DFT results

r²SCAN+rVV10 predicts that a-Ge15Ti13.3Si5O66.7 (remark: a learned potential made the glass) has a density (d) of 3.556 g/cm3, a Young's modulus (Y) of 65.542 GPa, a mean coordination of the cations of 4.490, a mean nearest-neighbour bond distance of 1.789 angstrom and a formation energy of -2.510 eV per atom. DFT-r2SCAN predicts that Cu2CdGeSeS3 [Cm] has a high-frequency dielectric constant of 8.83, an ionic part of the relative permittivity of 2.77, a refr. index of 2.97, an optical anisotropy Δn of 0.147, a reflectivity below the band gap of 0.246 and an electronic dipole polarizability of 28.4 Å³ per formula unit. r²SCAN+U and HSE06 gives sarcopside-type Ni3(PO4)2 a static k value of 6.3. As measured, it has a static permittivity of 6.23 (polycrystal, microwave resonance near 10 GHz). PET-OMAD-S (machine-learned potential) predicts that Ta2Nb2CN [Pm] (remark: without LO-TO splitting) has a highest optical phonon frequency at Γ of 684 cm⁻¹. DFT-r2SCAN gives HoRh2Ge2 [#139] an electronic DOS at the Fermi energy of 0.47 per eV per atom. DFT-r2SCAN gives ZrTiNi [#129] a CIE 1976 lightness of 77, a color coordinate a* of 2, a CIELAB b* of 1 and a CIELAB chroma of 3. DFT-r2SCAN gives Mg2Pd3Zn2 [#65] a plasma energy of 6.24 eV, a r.m.s. Fermi speed of 9.04 ×10⁵ m/s, a ρ_0λ product of 12.6 ×10⁻¹⁶ Ω m², an ω_p,min of 5.61 eV, a maximum Drude plasma frequency of 7.27 eV and a ρλ along the most favorable axis of 11.1 ×10⁻¹⁶ Ω m². r²SCAN+rVV10 gives amorphous Al66La34 oxide (remark: a learned potential made the glass) a density (d) of 4.562 g/cm3, a Young's modulus (Y) of 111.534 GPa, a mean coordination of the cations of 5.383, a mean nearest-neighbour bond distance of 2.133 angstrom and a formation energy of -3.431 eV per atom. r²SCAN+U predicts that AgFe(CO3)2 [R-3] has a single-crystal elastic constant C11 of 199 GPa, a single-crystal elastic constant C12 of 74.8 GPa, a single-crystal elastic constant C13 of 62.7 GPa, a single-crystal elastic constant C33 of 79.0 GPa, a single-crystal elastic constant C44 of 20.6 GPa and a single-crystal elastic constant C14 of 9.3 GPa. r²SCAN+U gives Tm2MoSbO8 [Cmmm] a total moment (4f moments not included) of 0.00 μB per formula unit. DFT-r2SCAN gives CaNi4SbAs2 [#123] a free-carrier plasma energy without interband screening of 4.46 eV, a minimum unscreened plasma energy over polarizations of 3.59 eV, a first (lowest) plasmon energy of 16.54 eV, a negative of the ratio of the real to the imaginary part of the permittivity at 633 nm of 0.12, an α_s (opaque sample) of 45 % and a visible light transmission (VLT) through a 10 nm film of 38 %. r²SCAN+rVV10 gives Cs3LaBi2S6 [#12] a DOS-weighted average of E − E_VBM over occupied Bi 6s states of -9.47 eV, a Bi 6p PDOS per atom integrated over occupied states of 2.1, a S 3p PDOS per atom integrated over occupied states of 4.9 and a DOS-weighted average of E − E_VBM over occupied S 3p states of -1.48 eV.